Laboratory data

According to lab measurements, C5H6O4 (P212121, Z = 4, 100 K, diffraction) has a cell volume of 533.5 Å³.